| formula | symmetry | case | method | remark | result | expt. |
|---|---|---|---|---|---|---|
| In4Se3 | Pnnm | F on Se's site, site 4g at 0.34 0.42 0, in the growth that favours it most | r2SCAN+rVV10 with HSE06 band edges | - | formation energy with Fermi level at valence band top (charge +1) 0.22 eV; formation energy with Fermi level at valence band top (charge 0) 0.81 eV; formation energy with Fermi level at valence band top (charge -1) 1.67 eV | - |
| monoclinic Sc₃Au₄Al₂ | C2/m, monoclinic | - | DFT-r2SCAN | - | bulk modulus 108 GPa | - |
| orthorhombic HfPd₆In₅ | Cmmm, orthorhombic | - | DFT-r2SCAN | - | reflectance (450 nm) 50 %; reflectance (550 nm) 53 %; reflectance (633 nm) 54 %; reflectance (650 nm) 55 % | - |
| Cu2O3 | Fdd2 | interstitial H, in equilibrium with the phases into which the crystal would decompose | r2SCAN with HSE06 band edges | further charges may be stable | formation energy with Fermi level at valence band top (charge +1) -1.03 eV | - |
| tetragonal SrBe₂P₂ | I4/mmm, tetragonal | - | DFT-PBEsol | without LO-TO splitting | top optical phonon 579 cm⁻¹ | - |
| trigonal CrPoBr | P3m1, trigonal | - | r2SCAN+rVV10 | - | energy above hull 0.0 meV/atom; cohesive energy 3.16 eV/atom; density 6.78 g/cm³; formation energy with spin-orbit coupling -0.556 eV/atom | - |
| monoclinic Sc₂Pd₂GaAl₃ | Cm, monoclinic | - | DFT-r2SCAN | - | unscreened plasma energy of free electrons 3.93 eV; least unscreened plasma energy over polarisations 3.12 eV; lowest plasmon 15.30 eV; plasmonic quality −ε1/ε2 at 633 nm 0.15; sunlight absorbed by an opaque piece 43 %; daylight through a 10 nm film 27 % | - |
| orthorhombic La₄GeP₂ | Cmcm, orthorhombic | - | r2SCAN+rVV10 | - | bulk modulus 60 GPa | - |
| wurtzite AlSb | P6₃mc, hexagonal | under biaxial strain of +1.5% in the (0001) plane | PBEsol on HSE06 bands with spin–orbit coupling | - | electron mobility at 300 K (mean over directions) 1505 cm²/(V s); electron mobility at 300 K (in the strained plane, on average) 2088 cm²/(V s); electron mobility at 300 K (normal to the strained plane) 338.4 cm²/(V s); hole mobility at 300 K (mean over directions) 368.0 cm²/(V s); hole mobility at 300 K (in the strained plane, on average) 374.6 cm²/(V s); hole mobility at 300 K (normal to the strained plane) 355.0 cm²/(V s) | unstrained AlSb (phase not stated): electron mobility = 200 cm²/(V s) (298 K, highest value measured); unstrained AlSb (zincblende, F-43m): hole mobility = 400 cm²/(V s) (300 K) |
| rhombohedral UHTe₂ | R3m, rhombohedral | - | r2SCAN+rVV10 | - | electron density of states mass 4.4 m_e; effective density of conduction states at 300 K 2.3e+20 per cm³; distance to the next conduction band of its spin 0.20 eV; hole mass 8.7 m_e; hole density of states mass 11 m_e; effective density of valence states at 300 K 8.6e+20 per cm³ | - |
| WNbSi2P2 | P4mm | - | DFT-PBEsol | - | calculated band gap 0.00 eV | - |
| CoPt6Cu | P4/mmm | - | DFT-r2SCAN | - | log moment slope with log volume 0.35; hydrostatic bulk modulus 244 GPa | - |
| Al2TiI4Br4 | C2/m | - | r2SCAN+U+rVV10 shifted to the HSE06 gap | - | refractive index at long wavelengths 1.93; electronic permittivity 3.74; refractive index at 589 nm 1.99; birefringence at long wavelengths 0.073; birefringence at 589 nm 0.082; Abbe number 24 | - |
| cubic MnSi | P2₁3, cubic | in the WSi lattice | MACE-MPA-0 (machine-learned potential) | - | longitudinal speed of sound in a polycrystal 4.904 km/s; transverse speed of sound in a polycrystal 3.684 km/s; elastic Debye temperature 481.0 K | unstrained MnSi (B20, P213): Debye temperature = 660 K (from elastic constants) |
| cubic antiperovskite Ca₃SbN | - | temperature: 300 K | DFT-r2SCAN | - | median free path (heat carriers) 12 nm; median speed (heat carriers) 2.8 km/s; median lifetime (heat carriers) 6.3 ps | - |
| MgSnN2 | Pna21 | - | DFT-HSE06 | - | calculated least direct gap 2.27 eV; calculated band gap with spin-orbit coupling 2.27 eV; calculated least direct gap with spin-orbit coupling 2.27 eV | MgSnN2 (alloy, Fm-3m): band gap = 2.3 eV |